Simulation summary

HfZr2CN2 (I4/mmm) by rMGGAC -> N(E) within ~0.4 eV of EF 0.242 states/eV per atom
rhombohedral La6IrO12 (R-3, no. 148), absolute temperature 600 K by r²SCAN -> lattice contribution to the thermal conductivity parallel to a 2.1 W/(m·K), b-direction phonon thermal conductivity kph 2.1 W/(m·K), κL along c 2.5 W/(m·K)
a-Cu-Zr-Al (46 at.% Zr and 8 at.% Al, balance Cu) by r²SCAN (remark: a learned potential made the glass) -> specific heat capacity in the harmonic approximation at 500 K 0.333 J g⁻¹ K⁻¹, specific heat capacity in the harmonic approximation at 600 K 0.335 J g⁻¹ K⁻¹
SrBiO3 (P21/c) by r2SCAN with HSE06 band edges -> p-type doping limit above the VBM 0.21 eV, n-type Fermi-level limit below the conduction band edge 0.54 eV
α-GaGeTe (0001) with a zircon-type CaCrO4 (100) overlayer by r2SCAN+rVV10 -> work of separation W_sep 0.29 J m-2, minimum atom–atom distance between film and substrate 3.17 Å, interfacial dipole 0.55 eV
hexagonal krypton (P6_3/mmc, no. 194), [1-100] axis strained uniaxially by -1% by rVV10 (remark: without LO-TO splitting) -> highest optical phonon frequency at Γ 66 cm⁻¹
infinite-layer SrCuO2 by HSE -> min. optical phonon freq. at Γ (imag. as negative) 150.3 cm⁻¹
monoclinic SrYCuTe3 (P2_1/m, no. 11) by r2SCAN+rVV10 -> K/μ 1.90, compressional wave velocity 3.53 km/s, speed of sound (transverse waves) 1.96 km/s, average sound velocity 2.19 km/s, Debye temperature θD 208 K, minimum lattice contribution to the thermal conductivity 0.42 W/(m·K)
trigonal In2AlF9 (P321, no. 150) by r²SCAN (remark: signs depend on the cell's orientation) -> EO coefficient r41 0.27 pm/V, EO coefficient r11 0.17 pm/V
trigonal CaZn2N2 (P-3m1, no. 164) by r²SCAN -> vibrational free energy at 50 K 54 meV per atom, vibrational free energy at 100 K 52 meV per atom, vibrational free energy at 200 K 42 meV per atom, vibrational free energy at 298 K 22 meV per atom, vibrational free energy at 600 K -75 meV per atom, vibrational free energy at 1000 K -261 meV per atom
Cd5SSeTe3 (P1), In substituting for Cd (next to 1 S, 2 Se and 1 Te), 1 in 15 by r²SCAN -> substitutional energy 0.95 eV
tetragonal Ta2Co3NiSi4 (P-4m2, no. 115), same cell size and shape as Hf2Co3NiSi4 by PBEsol+SOC -> N(E) within ~0.2 eV of EF 0.601 states/eV per atom, maximum local spin moment 0.496 μ_B, max. abs. orbital moment on a single atom 0.040 μ_B
Cu2MgGeTe4 (I-42m), N on Te's site by DD-RSH-CAM -> trap level Et − Ev (0/1−) 0.05 eV, trap depth Ec − Et (0/1−) 1.05 eV
LiSiBO4 (I-4) by HSE -> calculated bandgap energy 8.65 eV
cubic magnesium nitride (Ia-3, no. 206) by r2SCAN shifted to the HSE06 gap -> long-wavelength index of refraction 2.13, ε∞ 4.55, refractive index at 589 nm 2.25, reciprocal dispersive power 10, E_onset (direct absorption, α = 1/μm) 2.76 eV, calculated absorption threshold measured from the band-gap energy 0.01 eV; vs measured: Mg3N2 (Ia-3): refractive index 2.3 (film, at 886 nm, spectroscopic ellipsometry)
Cu6IrO8 (Immm) by r²SCAN -> maximum magnetic moment on an individual atom 0.68 μ_B, saturation magnetization 0.07 T, magnitude of the spin polarization at the Fermi level 76 %